Computed values

tetragonal UOCl$_{4}$ (I4/m, #87) / the Bethe-Salpeter equation (on r²SCAN's bands) / first bright exciton's total oscillator strength 0.14 per nm³ / exciton singlet–triplet splitting 4.9 meV / oscillator strength f of the lowest-energy bright exciton, maximized over light polarization 0.2 per nm³ / E$_{b}$^BSE (lowest singlet exciton) 1.840 eV / energy separation from S$_{1}$ to the first bright excitonic state 643 meV
PrFeCo4 (P-6m2) / r2SCAN / density 8.15 g/cm³ / signed distance to the hull of all other phases (positive above) 75 meV per atom / N(E$_{F}$) 0.67 per eV per atom
trigonal MgGa$_{2}$Br$_{8}$ (P$\bar{3}$m1, #164) / HSE06 / computed E$_{g}$^dir 3.25 eV
hexagonal LiEuAs (P6$_{3}$/mmc, #194) / PBE / density 5.86 g/cm³ / signed distance to the hull of all other phases (positive above) 6 meV per atom / cohesive energy 3.22 eV per atom / N(E$_{F}$) 0.31 per eV per atom
tetragonal Ba$_{3}$Ni$_{2}$As$_{2}$H$_{4}$ (I4/mmm, #139) / r2SCAN / density 5.18 g/cm³ / signed distance to the hull of all other phases (positive above) 47 meV per atom / cohesive energy 3.44 eV per atom / N(E$_{F}$) 0.30 per eV per atom
monoclinic WO(P$_{2}$O$_{7}$) (C2/m, #12) / HSE06 / computed E$_{g}$^dir 3.62 eV
MnV2O4 (I41/a) / r²SCAN+U / volume per atom 11.1 Å^3/atom; vs experimental value: MnV2O4 (Fd-3m): volume = 11.04 Å³/atom (diffraction)
orthorhombic HgTe (Pnma, #62) / r²SCAN+rVV10 / density 8.42 g/cm³ / signed distance to the hull of all other phases (positive above) 71 meV per atom / cohesive energy 1.71 eV per atom; vs experimental value: HgTe (F-43m): cohesive energy = 295 kJ/mol (heats of formation); HgTe (coloradoite, F-43m): density = 8.0855 g/cm³ (X-ray)
cubic VCoRhSi (F$\bar{4}$3m, #216) / r2SCAN / computed energy gap 0.00 eV
orthorhombic Re$_{3}$PN (Cmcm, #63) / r2SCAN / formation enthalpy 0.21 eV per atom
trigonal Sc$_{2}$Se$_{3}$ (P$\bar{3}$1m, #162) / r2SCAN / high-frequency dielectric constant ε$_{∞}$ 8.93 / wavenumber of the softest optical phonon 85 cm-1 / top of the phonon spectrum at Γ with the LO–TO correction applied 347 cm-1 / maximum principal refractive index n$_{max}$ 2.99 / largest principal Born effective charge of Sc 7.34 e
sulvanite Cu$_{3}$NbTe$_{4}$ / r²SCAN+D4 / volume per atom 25.9 Å^3/atom